Simulation summary

arsenopyrite-type FeSbS was studied in DFT (r2SCAN), where its lowest optical phonon at the zone centre (negative if imaginary) equals 109.4 cm⁻¹, its mean linear thermal expansion coefficient at 300 K equals 8.297 10⁻⁶/K, its mean Grüneisen parameter at 300 K equals 1.456, its heat capacity at constant pressure at 300 K equals 66.33 J/(mol K) and its entropy at 298.15 K equals 72.18 J/(mol K).

Within DFT (PBEsol), monoclinic NiP2 is found to have a lowest optical phonon at the zone centre (negative if imaginary) of 98.08 cm⁻¹, a mean linear thermal expansion coefficient at 300 K of 2.783 10⁻⁶/K, a mean Grüneisen parameter at 300 K of 0.339, a heat capacity at constant pressure at 300 K of 62.10 J/(mol K) and an entropy at 298.15 K of 64.56 J/(mol K). In experiments on it, the standard entropy is 73.3 J/(mol K) (298 K). In experiments on NiP2 (cubic pyrite type, Pa-3), the heat capacity is 66.96 J/(mol K) (ceramic, 303.64 K, calorimetry with 4He cooling).